GGA-PBEsol run on Ga2Al4N3As3 in Cm, uniaxially strained by -2% along [010] finished: mean atomic volume = 15.8 Å³ per atom
HSE run on plutonium monosilicide in Pnma finished: mean atomic volume = 22.6 Å³ per atom [experimental value: volume = 21.85 Å³/atom (diffraction)]
PET-OMat-S (machine-learned potential) run on magnesium sulfide in P3m1 finished: mean atomic volume = 23.1 Å³ per atom [experimental value: MgS (Fm-3m): volume = 17.61 Å³/atom (diffraction)]
r2SCAN+U run on Li4Y3VO8 in C2 finished: mean atomic volume = 11.6 Å³ per atom
SevenNet-l3i5+D3(BJ) (machine-learned potential) run on Ac2HfN2S2 in I4/mmm, uniaxially strained by +1.5% along [001] finished: mean atomic volume = 19.5 Å³ per atom
r²SCAN run on Ti4CuAl in P4/mmm, (110) in-plane biaxial strain of +0.75% finished: mean atomic volume = 16.1 Å³ per atom
GGA-PBEsol run on Pd2In in Pnma finished: mean atomic volume = 16.2 Å³ per atom
r²SCAN run on Bi16O25 in I-42m finished: mean atomic volume = 16.6 Å³ per atom
r²SCAN run on Y(TeO3)Cl in Pnma finished: mean atomic volume = 19.6 Å³ per atom
PET-OMAD-S+D3(BJ) (machine-learned potential) run on C4H10Se in P21, at 4 GPa finished: mean atomic volume = 7.1 Å³ per atom
r²SCAN run on BeCdHgSe3 in Cm finished: mean atomic volume = 24.6 Å³ per atom
HSE run on Ti4BiSb3 in R3 finished: mean atomic volume = 19.7 Å³ per atom